Computed values

With SevenNet-l3i5 (machine-learned potential), we obtain for CuAlSe2 [R-3m] a Hill-averaged shear modulus G_H of 17.90 GPa, a VRH-averaged elastic modulus E of 48.97 GPa, a C11 of 81.08 GPa, a C12 of 32.09 GPa, a C13 of 41.67 GPa and a C33 of 218.1 GPa.

With PBEsol, we obtain for RbCsCl2 [No. 123] a Hill-averaged shear modulus G_H of 7.33 GPa, a VRH-averaged elastic modulus E of 18.99 GPa, a maximum phonon frequency at Γ (simulation cell) of 128.3 cm-1, an energy relative to the composition-weighted average of RbCl and CsCl in their Fm-3m forms of 11.13 meV/atom, a Poisson's ratio (Voigt–Reuss–Hill average) of 0.296 and a v_L (polycrystal) of 2.841 km s⁻¹.

Calculations on Al2GaInN4 [No. 111] with PET-OMAD-S (machine-learned potential) yield a Hill-averaged shear modulus G_H of 87.16 GPa, a VRH-averaged elastic modulus E of 224.0 GPa, a C11 of 252.1 GPa, a C12 of 131.1 GPa, a C13 of 140.5 GPa and a C33 of 233.7 GPa.

Calculations on CdNaSi [No. 129] with PET-MAD-S 1.6 (machine-learned potential) yield a Hill-averaged shear modulus G_H of 14.24 GPa, a VRH-averaged elastic modulus E of 35.83 GPa, a C11 of 39.79 GPa, a C12 of 22.07 GPa, a C13 of 15.94 GPa and a C33 of 35.99 GPa.

With PET-OMAD-S (machine-learned potential), we obtain for rock-salt muriate of potash a Hill-averaged shear modulus G_H of 9.80 GPa, a VRH-averaged elastic modulus E of 24.86 GPa, a C11 of 41.25 GPa, a C12 of 6.20 GPa, a C44 of 6.51 GPa and a Poisson's ratio (Voigt–Reuss–Hill average) of 0.268. As measured, it has a shear modulus of 9.51 GPa (NaCl structure, polycrystal, 298 K, Voigt-Reuss-Hill average of single-crystal constants, from single-crystal elastic constants), a Young's modulus of 24 GPa (298 K, forged single crystal), a C11 of 40.5 GPa (sylvite, single crystal, 298 K), a C12 of 7.05 GPa (adiabatic), a C44 of 6.2 GPa (rock-salt, single crystal, 293 K) and a Poisson's ratio of 0.259 (298.15 K).

Calculations on hexagonal yttrium oxide sulfide [No. 164] with PBEsol yield a Hill-averaged shear modulus G_H of 69.80 GPa, a VRH-averaged elastic modulus E of 177.1 GPa, a C11 of 215.2 GPa, a C12 of 95.18 GPa and a C13 of 80.04 GPa.

Calculations on LiLaGe [No. 186] with PET-OMAD-S (machine-learned potential) yield a Hill-averaged shear modulus G_H of 30.20 GPa, a VRH-averaged elastic modulus E of 75.53 GPa, a C11 of 98.14 GPa, a C12 of 35.03 GPa, a C13 of 32.92 GPa and a C33 of 65.06 GPa.

With MACE-MPA-0 (machine-learned potential), we obtain for MoHfC [No. 62] a Hill-averaged shear modulus G_H of 48.96 GPa and a VRH-averaged elastic modulus E of 135.0 GPa.

With MACE-MPA-0 (machine-learned potential), we obtain for MoVTa2C2 [No. 156] a Hill-averaged shear modulus G_H of 117.4 GPa, a VRH-averaged elastic modulus E of 309.4 GPa, a C11 of 492.1 GPa, a C12 of 180.0 GPa, a C13 of 181.0 GPa and a C33 of 477.0 GPa.

Calculations on CuAu-ordered Ga2PAs [No. 115] with PBEsol yield a Hill-averaged shear modulus G_H of 47.95 GPa, a VRH-averaged elastic modulus E of 119.1 GPa, a C11 of 149.5 GPa, a C12 of 26.74 GPa and a C13 of 54.36 GPa.

Calculations on AlGaIn2N4 [No. 111] with PET-OMAD-S (machine-learned potential) yield a Hill-averaged shear modulus G_H of 75.69 GPa, a VRH-averaged elastic modulus E of 195.8 GPa, a C11 of 215.4 GPa, a C12 of 129.5 GPa, a C13 of 126.0 GPa and a C33 of 228.6 GPa.

Calculations on Sr2KAsBr2 [No. 187] with PET-MAD-S 1.6 (machine-learned potential) yield a Hill-averaged shear modulus G_H of 14.44 GPa, a VRH-averaged elastic modulus E of 36.62 GPa, a C11 of 42.56 GPa, a C12 of 19.60 GPa, a C13 of 15.69 GPa and a C33 of 50.07 GPa.

With PET-OMAD-S (machine-learned potential), we obtain for AlWZrC [No. 187] a Hill-averaged shear modulus G_H of 99.79 GPa, a VRH-averaged elastic modulus E of 248.1 GPa, a C11 of 278.7 GPa, a C12 of 88.90 GPa, a C13 of 112.0 GPa and a C33 of 266.6 GPa.

With PET-OMAD-S (machine-learned potential), we obtain for CdBa [No. 221] a Hill-averaged shear modulus G_H of 13.05 GPa, a VRH-averaged elastic modulus E of 32.96 GPa, a C11 of 34.77 GPa, a C12 of 17.41 GPa, a C44 of 17.14 GPa and a Poisson's ratio (Voigt–Reuss–Hill average) of 0.263.

Calculations on CsKF2 [P4/mmm] with PBEsol yield a Hill-averaged shear modulus G_H of 13.13 GPa, a VRH-averaged elastic modulus E of 34.13 GPa, a maximum phonon frequency at Γ (simulation cell) of 205.1 cm-1, a Poisson's ratio (Voigt–Reuss–Hill average) of 0.299, a v_L (polycrystal) of 3.498 km s⁻¹ and a transverse sound velocity v_t of the polycrystalline aggregate of 1.871 km s⁻¹.

With PBEsol, we obtain for HgCd3S2Se2 [No. 25] a Hill-averaged shear modulus G_H of 16.06 GPa, a VRH-averaged elastic modulus E of 44.04 GPa, a Poisson's ratio (Voigt–Reuss–Hill average) of 0.371, a v_L (polycrystal) of 3.630 km s⁻¹ and a transverse sound velocity v_t of the polycrystalline aggregate of 1.643 km s⁻¹.

Calculations on Nb2WCN2 [No. 187] with SevenNet-l3i5 (machine-learned potential) yield a Hill-averaged shear modulus G_H of 71.71 GPa, a VRH-averaged elastic modulus E of 196.8 GPa, a C11 of 428.4 GPa, a C12 of 228.4 GPa, a C13 of 163.8 GPa and a C33 of 360.4 GPa.

With optB88-vdW, we obtain for In2GaSb3 [Imm2] a Hill-averaged shear modulus G_H of 20.29 GPa, a VRH-averaged elastic modulus E of 51.72 GPa, a Poisson's ratio (Voigt–Reuss–Hill average) of 0.275, an estimated Vickers hardness (empirical correlation) of 3.063 GPa, a v_L (polycrystal) of 3.511 km s⁻¹ and a transverse sound velocity v_t of the polycrystalline aggregate of 1.957 km s⁻¹.

Calculations on rock-salt barium monoselenide with PBEsol yield a Hill-averaged shear modulus G_H of 22.80 GPa, a VRH-averaged elastic modulus E of 57.56 GPa, a C11 of 93.54 GPa, a C12 of 13.78 GPa and a C44 of 15.40 GPa.

With PBEsol, we obtain for zinc-blende ZnS [F-43m] a Hill-averaged shear modulus G_H of 34.34 GPa, a VRH-averaged elastic modulus E of 89.92 GPa, a C11 of 106.0 GPa, a C12 of 64.87 GPa, a C44 of 48.37 GPa and a Poisson's ratio (Voigt–Reuss–Hill average) of 0.309. When it is measured, the shear modulus is 31.5 GPa (295 K, Voigt-Reuss-Hill average of measured elastic constants), the Young's modulus is 74 GPa (polycrystal, standard CVD), the C11 is 104.6 GPa (zincblende, 300 K), the C12 is 65 GPa (cubic, single crystal), the C44 is 44.8 GPa (zincblende) and the Poisson's ratio is 0.31 (sphalerite, isotropic polycrystal average).

Calculations on K4SeS [P4/mmm] with PBEsol yield a Hill-averaged shear modulus G_H of 9.44 GPa, a VRH-averaged elastic modulus E of 24.37 GPa, a maximum phonon frequency at Γ (simulation cell) of 169.5 cm-1, an energy relative to the composition-weighted average of K2S and K2Se in their Fm-3m forms of 3.068 meV/atom, a Poisson's ratio (Voigt–Reuss–Hill average) of 0.290 and a v_L (polycrystal) of 3.855 km s⁻¹.

With SevenNet-l3i5 (machine-learned potential), we obtain for TaNaP2 [No. 166] a Hill-averaged shear modulus G_H of 28.22 GPa, a VRH-averaged elastic modulus E of 74.48 GPa, a C11 of 108.3 GPa, a C12 of 45.06 GPa, a C13 of 54.00 GPa and a C33 of 96.77 GPa.

Calculations on wurtzite aluminium nitride (uniaxial strain ∥ [11-20]: -1.5%) with PBEsol yield a Hill-averaged shear modulus G_H of 119.7 GPa, a VRH-averaged elastic modulus E of 301.4 GPa, a strain energy per atom of 2.425 meV/atom, a uniaxial stress (tension positive) of -4.928 GPa and a Poisson's ratio (Voigt–Reuss–Hill average) of 0.259. In the lab, unstrained AlN (P63mc) shows a shear modulus of 126 GPa (ceramic, hot-pressed), a Young's modulus of 330 GPa (commercial ceramic) and a Poisson's ratio of 0.237 (ceramic, sintered, 4-6 um grains, 1-2% voids).

With PET-OMAD-S (machine-learned potential), we obtain for Al2Ta [No. 191] a Hill-averaged shear modulus G_H of 56.67 GPa, a VRH-averaged elastic modulus E of 149.6 GPa, a C11 of 191.8 GPa, a C12 of 117.7 GPa, a C13 of 87.50 GPa and a C33 of 280.0 GPa.

Calculations on iron palladium [No. 194] with MEAM (force field) yield a Hill-averaged shear modulus G_H of 48.43 GPa, a VRH-averaged elastic modulus E of 132.9 GPa, a C11 of 286.0 GPa, a C12 of 160.9 GPa, a C13 of 124.6 GPa and a C33 of 206.4 GPa.

With PBEsol, we obtain for germanium carbide [No. 166] ((0001) plane strained biaxially by +1.2%) a Hill-averaged shear modulus G_H of 129.2 GPa, a VRH-averaged elastic modulus E of 300.2 GPa, a C11 of 350.6 GPa, a C12 of 53.64 GPa and a C13 of 30.62 GPa.

Calculations on defect chalcopyrite Al2HgSe4 with PET-OMAD-S (machine-learned potential) yield a Hill-averaged shear modulus G_H of 19.54 GPa, a VRH-averaged elastic modulus E of 49.55 GPa, a C11 of 51.59 GPa, a C12 of 23.05 GPa, a C13 of 29.72 GPa and a C33 of 52.83 GPa.

Calculations on antifluorite potassium chloroplatinate with PBEsol yield a Hill-averaged shear modulus G_H of 8.38 GPa, a VRH-averaged elastic modulus E of 21.38 GPa, a C11 of 24.67 GPa, a C12 of 11.55 GPa and a C44 of 9.87 GPa.

Calculations on Ba2TeSe [No. 123] with LDA yield a Hill-averaged shear modulus G_H of 21.35 GPa, a VRH-averaged elastic modulus E of 54.20 GPa, a maximum phonon frequency at Γ (simulation cell) of 129.5 cm-1, an energy relative to the composition-weighted average of BaSe and BaTe in their Fm-3m forms of 36.58 meV/atom, a Poisson's ratio (Voigt–Reuss–Hill average) of 0.269 and a v_L (polycrystal) of 3.565 km s⁻¹.

With r2SCAN, we obtain for PdCs2C2 [No. 164] a Hill-averaged shear modulus G_H of 12.30 GPa, a VRH-averaged elastic modulus E of 32.67 GPa, a C11 of 33.54 GPa, a C12 of 17.89 GPa and a C13 of 10.05 GPa.

Calculations on SiRuGe [No. 129] with PET-MAD-S 1.6 (machine-learned potential) yield a Hill-averaged shear modulus G_H of 72.77 GPa, a VRH-averaged elastic modulus E of 186.1 GPa, a C11 of 241.9 GPa, a C12 of 105.7 GPa, a C13 of 65.52 GPa and a C33 of 302.3 GPa.

Calculations on rock-salt magnesium sulphide with PBE yield a Hill-averaged shear modulus G_H of 52.01 GPa, a VRH-averaged elastic modulus E of 126.5 GPa, a C11 of 139.7 GPa, a C12 of 41.49 GPa and a C44 of 54.03 GPa.